At the vdW-DF-C09 level, a (110)-oriented RbKMnF₆ surface [No. 216] (slab thickness = 11.8 Å) shows an E_vac − E_VBM of 6.66 eV.

At the DFT-r2SCAN level, LaBS₃ [No. 11] shows an energy above the convex hull of 66 meV/atom, an atomization energy per atom of 5.29 eV atom⁻¹ and a calculated density of 3.71 g/cm³.

According to HSE06 + spin-orbit coupling, holes in Ca(PF₆)F [No. 2] (remark: The holes are so heavy that they may hop rather than move in bands, which the calculation assumes) has a peak relaxation-time-normalized power factor at 300 K of 11 ×10¹⁰ W/(m K² s), a peak relaxation-time-normalized power factor at 600 K of 9.3 ×10¹⁰ W/(m K² s) and a peak relaxation-time-normalized power factor at 900 K of 8.7 ×10¹⁰ W/(m K² s).

According to r²SCAN with HSE06 band edges, C on O's site in anhydrite (CaSO4) [Cmcm] (site 8f at 0 0.2 0.58, in the growth that favours it most) has a defect formation enthalpy with the Fermi energy at midgap of 5.01 eV.

At the DFT-PBEsol level, ZrNiSi [No. 12] shows a volume per atom of 14.7 Å^3/atom.

According to r²SCAN + spin-orbit coupling, Bi₅CuS₈ [No. 5] (remark: The undoped crystal's own electrons and holes change the coefficient by 10 μV/K or more up to 10²⁰ per cm³ at 300 K, up to 10²⁰ at 600 K and up to 10²¹ at 900 K, and the second set's often at heavier doping and lower temperature too. Those values, of which some even have their sign reversed, hang on the overlap, and on giving electrons and holes the same relaxation time. r2SCAN can close a real gap. HSE06 gives these bands a gap of 0.32 eV) has a smallest eigenvalue of the σ/τ tensor at zero doping and 300 K of 0.28 ×10¹⁸ per Ω m s, a smallest eigenvalue of the σ/τ tensor at zero doping and 600 K of 0.47 ×10¹⁸ per Ω m s and a smallest eigenvalue of the σ/τ tensor at zero doping and 900 K of 0.63 ×10¹⁸ per Ω m s.

As measured, LaVO4 (P21/c) has an optical gap of 3.4 eV (roughly, from a Tauc plot that assumes an indirect gap, at room temperature, by diffuse reflectance, on a polycrystal). At the B3PW91 level, tetragonal LaVO₄ [No. 141] shows a calculated band gap E_g of 4.83 eV.

According to DFT-r2SCAN, a ScIn₃ contact on c-BN (110) has an energy per unit interface area of 3.07 J/m2.

At the r²SCAN+rVV10 level, ErZrSbO₅ [No. 13] shows a volume per atom of 13.8 Å^3/atom.

At the HSE06 + spin-orbit coupling level, WMo₃Te₂Se₆ [No. 156] shows an undoped electrical conductivity over relaxation time at 600 K of 0.0033 ×10¹⁸ per Ω m s and an undoped electrical conductivity over relaxation time at 900 K of 0.075 ×10¹⁸ per Ω m s.

According to DFT-r2SCAN, Ba₉Sc₂Si₆O₂₄ [No. 148] has a shortest Si–O distance of 1.60 Å, a shortest Sc–O distance of 2.08 Å and a shortest Ba–O distance of 2.57 Å.

At the DFT-r2SCAN level, SrAuGa2Al [Imm2] shows a colour parameter L* of 82, a CIE 1976 a* coordinate of -3, a b* (CIELAB color) of 5 and a chroma C* of 6.